Computed values

When Ge substituting for C (site 4 of 4) in TiSi6C7 [Imm2] (14.3% Ge) is calculated with PBEsol+DMFT, the largest long-lived d-shell local moment in the paramagnetic state is 0.057 Bohr magnetons and the maximum instantaneous local moment of a d shell is 1.543 Bohr magnetons. When orthorhombic ZrRh6In5 [#65] is calculated with r2SCAN, the bare intraband plasma frequency ħω_p is 3.70 eV, the lowest principal unscreened plasma frequency is 2.89 eV, the lowest-energy plasmon is 12.26 eV, the solar energy absorption of an opaque layer is 47 %, the daylight transmittance of a 10 nm film is 23 % and the hyperbolic window width is 0.00 eV. We ran r2SCAN on B-type Sm2O3 and found that its energy separation between the two highest valence bands is 0.00 eV. When P63/mmc InGaO3(11-20) on I-42d CuInS2(101) is calculated with r2SCAN+rVV10, the separation work is 0.980 J/m2, the minimum distance across the interface d_min is 2.01 Å and the interface dipole potential is -0.912 eV. When tetragonal HfMn2As2 [#139] (+1% biaxial strain in the (110) plane) is calculated with PBEsol, the near-Fermi-level density of states (DOS, window half-width ≈ 0.2 eV) is 0.851 states/eV per atom, the elastic strain energy is 2.287 meV per atom and the average of the two in-plane principal stresses (tension taken as positive) is 2.376 GPa. We ran r2SCAN + SOC on cubic Eu2ScSbO6 [#225] and found that its orbital moment of Eu for a-axis magnetisation is -0.010 Bohr magnetons. When orthorhombic MnTiSb2O8 [#65] is calculated with r2SCAN+U, the highest spin moment in any atom-centred sphere is 4.19 Bohr magnetons. When holes in geikielite (MgTiO3) [R-3] is calculated with r2SCAN + SOC, the 900 K Seebeck coefficient when doped to 1e+18 carriers per cubic centimeter is 905 uV/K, the 900 K Seebeck coefficient when doped to 1e+19 carriers per cubic centimeter is 706 uV/K, the 900 K Seebeck coefficient when doped to 1e+20 carriers per cubic centimeter is 508 uV/K and the 900 K Seebeck coefficient when doped to 1e+21 carriers per cubic centimeter is 309 uV/K. We ran r2SCAN + SOC on free carriers (electrons) in tetragonal CuZn2GaTe4 [#121] (remark: The undoped crystal's own electrons and holes change the coefficient by 10 μV/K or more up to 10¹⁸ per cm³ at 900 K, and the second set's often at heavier doping and lower temperature too. Those values hang on the gap, and on giving electrons and holes the same relaxation time. r2SCAN usually makes a gap too narrow. HSE06 gives these bands a gap of 1.54 eV) and found that its 300 K Seebeck coefficient when doped to 1e+18 carriers per cubic centimeter is -393 uV/K, its 300 K Seebeck coefficient when doped to 1e+19 carriers per cubic centimeter is -206 uV/K, its 300 K Seebeck coefficient when doped to 1e+20 carriers per cubic centimeter is -74 uV/K and its 300 K Seebeck coefficient when doped to 1e+21 carriers per cubic centimeter is -35 uV/K. We ran PET-OMat-S (machine-learned potential) on MgHgSe2 [I-42d] (-1% uniaxial strain along [001]) and found that its mean atomic volume is 28.7 A^3/atom. When CuAlSnSe4 [I-4] is calculated with r2SCAN+rVV10, the bulk/shear modulus ratio is 1.78, the compressional wave velocity is 3.83 km/s, the transverse acoustic velocity is 2.17 km/s, the mean acoustic wave velocity is 2.41 km/s, the Debye temperature θD is 247 K and the minimum lattice thermal conductivity is 0.54 W m⁻¹ K⁻¹. When PbTeO3 [P21/c] is calculated with r2SCAN, the formation energy is -1.18 eV/atom. When RbMn5Se8 [C2/m] is calculated with r2SCAN, the saturation magnetization is 0.73 T and the spin polarization at the Fermi level is 100 %. When the orthorhombic CsVTeO6(013) surface [#74] is calculated with r2SCAN (remark: may be polar), the specific surface energy is 0.85 J/m2. We ran PBEsol on monoclinic Cu4TiTe3S [#8] and found that its longitudinal acoustic velocity (polycrystalline average) is 4.196 km/s, its transverse sound velocity vt of the polycrystalline aggregate is 2.241 km/s and its Debye temperature from elastic wave velocities is 269.3 K. We ran r2SCAN shifted to the HSE06 gap on orthorhombic Zn2SnO4 [#65] and found that its long-wavelength index of refraction is 1.97, its electronic dielectric constant is 3.88, its refractive index at 589 nm is 2.04, its long-wavelength refractive-index anisotropy is 0.057, its refractive-index anisotropy at 589 nm is 0.027 and its direct absorption onset at α = 1 μm⁻¹ is 2.64 eV. As measured, Zn2SnO4 (Fd-3m) has a refractive index of 2 and an electronic permittivity of 4.13 (film, optical reflectance).